CuAlTe2 (I-42d), Rh substituting for Al, 1 in 8; HSE06 hybrid DFT; calculated widest gap near the Fermi level 1.126 eV; calculated gap between filled and empty levels 0.000 eV; vs experiment: undoped CuAlTe2 (I-42d): band gap = 2.06 eV (approximate)
Ba₂CdH₆ (I4/mmm, tetragonal); r²SCAN50; calculated widest gap near the Fermi level 4.535 eV; calculated gap between filled and empty levels 4.535 eV
rhombohedral Ba₂BiTaO₆, Cl(O), 1 in 24; DFT (PBEsol); calculated widest gap near the Fermi level 1.942 eV; calculated gap between filled and empty levels 0.000 eV; vs experiment: Ba2BiTaO6 (R-3): band gap = 3.2 eV (film, 40 nm, optical absorption)
CsLi₂BiBr₆ (R3̄, rhombohedral), Ge(Bi), 1 in 4; HSE06 hybrid DFT; calculated widest gap near the Fermi level 2.414 eV; calculated gap between filled and empty levels 0.863 eV; net spin moment of the cell 1 μB; largest spin moment on one atom 0.248 μB